Calculated properties

| compound | space group | system | method | remark | result | measured |
|---|---|---|---|---|---|---|
| Ba3SrSb2O9 | P-1, no. 2 | oxygen-site vacancy, 2i site at (0.05, 0.56, 0.23) | r2SCAN with HSE06 band edges | further charges may be stable | (0/2+) charge transition level above the VBM 2.84 eV; (0/2+) charge transition level below the CBM 2.28 eV | - |
| CrNi9Sn2 | P4/mmm, no. 123 | - | DFT-r2SCAN | - | resistivity × MFP, worst axis 27.4 ×10⁻¹⁶ Ω m²; transport spin polarization 6 % | - |
| GaN (gallium mononitride) | - | complex formed by substitutional silicon on the gallium site and a nitrogen-site vacancy | DFT-r2SCAN | - | binding energy of the complex (isolated defects minus complex) for Si_Ga (q = +1) + V_N (q = +1) -> (Si_Ga-V_N) (q = +2) -1.31 eV; binding energy of the complex (isolated defects minus complex) for Si_Ga (q = +1) + V_N (q = 0) -> (Si_Ga-V_N) (q = +1) -0.56 eV; binding energy of the complex (isolated defects minus complex) for Si_Ga (q = +1) + V_N (q = -1) -> (Si_Ga-V_N) (q = 0) -0.19 eV | - |
| GexV1−xS (x = 0.938) | Pnma, no. 62 | disordered solid solution | r2SCAN+rVV10 | - | E_mix 32.9 meV per atom; alloy interaction parameter 1.124 eV per shared site; calculated density 4.15 g/cm³ | - |
| ZnSc2S4 | Fd-3m | - | DFT-r2SCAN | - | calculated density 3.26 g/cm³; energy relative to competing phases 3 meV per atom; cohesive energy per atom 4.90 eV atom⁻¹ | - |
| BaGe2S5 | Fd-3m, no. 227 | holes | r2SCAN + spin-orbit coupling | - | Seebeck coefficient S at T = 900 K and doping concentration 1e+18 cm⁻³ 749 μV/K; Seebeck coefficient S at T = 900 K and doping concentration 1e+19 cm⁻³ 551 μV/K; Seebeck coefficient S at T = 900 K and doping concentration 1e+20 cm⁻³ 353 μV/K; Seebeck coefficient S at T = 900 K and doping concentration 1e+21 cm⁻³ 163 μV/K | - |
| marcasite-type OsP2 | Pnnm | - | DFT-HSE06 | - | volume per atom 14.5 Å³/atom | volume = 14.64 Å³/atom (diffraction) |
| CuS2F | C2221 | - | r2SCAN+rVV10 | - | shortest S–S distance 1.93 Å; NN Cu–F separation 1.97 Å | - |
| Ce2Ac2O7 | Fd-3m, no. 227 | for T = 300 K | DFT-r2SCAN | - | phonon thermal conductivity 3.0 W/m·K; isotopically pure κph 3.0 W/m·K; lattice thermal conductivity at a crystallite size of 100 nm 1.8 W/m·K; lattice thermal diffusivity 1.4 mm²/s; CV 2.12 MJ/(m³ K); heat-capacity-weighted relative anharmonic linewidth (% of phonon frequency) 3.7 | - |
| H (hydrogen) | P6_3/mmc, no. 194 | - | sX-LDA | - | softest optical mode frequency at q = 0 (negative if unstable) -202.3 cm^-1 | - |
| Mg2Zn4Ga3 | P-1 | - | DFT-r2SCAN | - | reflectivity (450 nm) 80 %; reflectivity (550 nm) 75 %; reflectivity (633 nm) 74 %; reflectivity (650 nm) 74 % | - |
| Zr4CuO2 | Cmcm, no. 63 | (010)-oriented surface | DFT-r2SCAN | - | surface formation energy 1.71 J/m2 | - |
| Mo6RuAlC4 | P-6m2 | - | DFT-PBEsol | - | volume per atom 12.0 Å³/atom | - |
| MgRh6Ga5 | Immm, no. 71 | - | DFT-r2SCAN | - | interband contribution to ε2 at 0.5 eV 21; interband contribution to ε2 at 0.75 eV 16; interband contribution to ε2 at 1 eV 21; interband contribution to ε2 at 1.25 eV 22; interband contribution to ε2 at 1.5 eV 20; interband contribution to ε2 at 2 eV 16 | - |
| NaBa3IrO6 | R-3c | - | DFT-r2SCAN | - | bulk modulus B 94 GPa | - |
| Fe6OF11 | Cm, no. 8 | - | r2SCAN+U and HSE06 | - | stiffness matrix element C44 26.8 GPa; stiffness matrix element C55 53.1 GPa; stiffness matrix element C66 27.8 GPa; stiffness matrix element C15 -8.3 GPa; stiffness matrix element C25 32.8 GPa; stiffness matrix element C35 -9.1 GPa | - |